formula  space group  system  theory  atomic volume [Å³/atom]  observed
GeCl₃F  Cmc2₁, No. 36  -  r²SCAN+rVV10  26.6  -
BeO  F-43m, No. 216  -1% biaxial strain in the (110) plane  DFT-PBEsol  6.7  unstrained BeO (P63mc): volume 6.90 Å³/atom (diffraction)
SrLaY2Se4  P2/m  -  r²SCAN+rVV10  26.1  -
Li₃Ga₅N₆  Cm, No. 8  -  HSEsol  10.2  -
LiScPdSn  F-43m  -  DFT-r2SCAN  17.1  -
SrTeS₃  Pnma, No. 62  -  r²SCAN+rVV10  26.4  -
AgAu7  Fm-3m  -  DFT-r2SCAN  17.5  -
Ta2Mn3Si  R-3m  -  DFT-PBEsol  12.9  -
Be₂Ge  Fm-3m, No. 225  -  rSCAN  12.9  -
C₃₀H₄₀S₂  P-1, No. 2  -  r²SCAN+rVV10  8.4  volume 9.24 Å³/atom (293 K, diffraction)
tilasite (CaMgAsO₄F)  -  -  PET-MAD-S 1.6 (machine-learned potential)  12.1  volume 12.11 Å³/atom (diffraction)
Ag₂InSeS₂  Cc, No. 9  +1% biaxial strain in the (001) plane  DFT-PBEsol  24.4  -
CaLa₃Y₂Te₆  C2/m, No. 12  -  r²SCAN+rVV10  31.6  -
Sc2NO  R-3m  -  DFT-r2SCAN  11.3  -
NaSn2As2  R-3m  -  DFT-r2SCAN  25.9  volume 25.55 Å³/atom (diffraction)
Sc₂AsTe  P6₃/mmc, No. 194  -  DFT-HSE06  22.6  -